Computed values

K2AuSb (space group Cmcm, No. 63) was studied in r2SCAN+rVV10 and r2SCAN, where its vibrational frequency with the highest IR intensity equals 157 cm^-1, its absolute infrared intensity of the most intense band equals 72.1 km/mol, its total IR intensity equals 336 km/mol and its ωLO,max equals 191 cm^-1.

SrAl2O4 (strontium aluminate) (space group Pnma, No. 62) was studied in DFT (r2SCAN), where its calculated E_gap equals 5.18 eV. In experiments on SrAl2O4 (P21), the band gap is 6.5 eV.